First-principles data

## Ga16 Hf6 Ru7 in Fm-3m
DFT-r2SCAN results
remark: metallic, and in good metals electrons carry most of the heat
Pugh's ratio B/G: 2.54
longitudinal elastic wave velocity (v_l): 4.77 km/s
transverse speed of sound: 2.42 km/s
average sound velocity: 2.71 km/s
Debye temperature T_D: 322 K
κ_L,min: 0.85 W/mK

## Co1 Mn1 in Pm-3m
DFT-r2SCAN results
remark: metallic, and in good metals electrons carry most of the heat
Pugh's ratio B/G: 1.73
longitudinal elastic wave velocity (v_l): 6.65 km/s
transverse speed of sound: 3.80 km/s
average sound velocity: 4.22 km/s
Debye temperature T_D: 558 K
κ_L,min: 1.6 W/mK

## As1 Ge3 S2 Y6 in C2/m
DFT-r2SCAN results
remark: metallic, and in good metals electrons carry most of the heat
Pugh's ratio B/G: 2.02
longitudinal elastic wave velocity (v_l): 4.95 km/s
transverse speed of sound: 2.70 km/s
average sound velocity: 3.01 km/s
Debye temperature T_D: 311 K
κ_L,min: 0.69 W/mK

## Al4 Ga1 P5 in Imm2
DFT-r2SCAN results
Pugh's ratio B/G: 1.71
longitudinal elastic wave velocity (v_l): 7.71 km/s
transverse speed of sound: 4.42 km/s
average sound velocity: 4.91 km/s
Debye temperature T_D: 535 K
κ_L,min: 1.2 W/mK

## Heusler alloy Ru2TiGe
DFT-r2SCAN results
Pugh's ratio B/G: 1.88
longitudinal elastic wave velocity (v_l): 6.63 km/s
transverse speed of sound: 3.70 km/s
average sound velocity: 4.12 km/s
Debye temperature T_D: 512 K
κ_L,min: 1.4 W/mK
experiment: Debye temperature 487 K (polycrystal, calorimetric, low-temperature heat capacity)

## B6 Be4 O12 Se1 in I-43m
DFT-r2SCAN results
Pugh's ratio B/G: 1.46
longitudinal elastic wave velocity (v_l): 10.9 km/s
transverse speed of sound: 6.52 km/s
average sound velocity: 7.21 km/s
Debye temperature T_D: 1067 K
κ_L,min: 3.3 W/mK

## F3 O1 V1 in P21/c
r2SCAN+rVV10 results
Pugh's ratio B/G: 1.16
longitudinal elastic wave velocity (v_l): 3.78 km/s
transverse speed of sound: 2.39 km/s
average sound velocity: 2.63 km/s
Debye temperature T_D: 344 K
κ_L,min: 0.92 W/mK

## Cr3 Na1 O8 in C2/m
r2SCAN+U results
Pugh's ratio B/G: 1.46
longitudinal elastic wave velocity (v_l): 5.14 km/s
transverse speed of sound: 3.08 km/s
average sound velocity: 3.40 km/s
Debye temperature T_D: 430 K
κ_L,min: 1.1 W/mK

## Co5 Fe3 in Cmmm
DFT-r2SCAN results
remark: metallic, and in good metals electrons carry most of the heat
Pugh's ratio B/G: 1.84
longitudinal elastic wave velocity (v_l): 6.37 km/s
transverse speed of sound: 3.58 km/s
average sound velocity: 3.98 km/s
Debye temperature T_D: 528 K
κ_L,min: 1.5 W/mK

## Ir2 Si1 Y1 in I41/amd
DFT-r2SCAN results
remark: metallic, and in good metals electrons carry most of the heat
Pugh's ratio B/G: 2.59
longitudinal elastic wave velocity (v_l): 4.95 km/s
transverse speed of sound: 2.50 km/s
average sound velocity: 2.80 km/s
Debye temperature T_D: 319 K
κ_L,min: 0.81 W/mK

## F6 Nb1 Rb2 in P-3m1
DFT-r2SCAN results
Pugh's ratio B/G: 2.03
longitudinal elastic wave velocity (v_l): 3.48 km/s
transverse speed of sound: 1.90 km/s
average sound velocity: 2.12 km/s
Debye temperature T_D: 246 K
κ_L,min: 0.62 W/mK

## Nb1 Ta8 W2 in C2/m
DFT-r2SCAN results
remark: metallic, and in good metals electrons carry most of the heat
Pugh's ratio B/G: 3.07
longitudinal elastic wave velocity (v_l): 4.35 km/s
transverse speed of sound: 2.07 km/s
average sound velocity: 2.33 km/s
Debye temperature T_D: 267 K
κ_L,min: 0.70 W/mK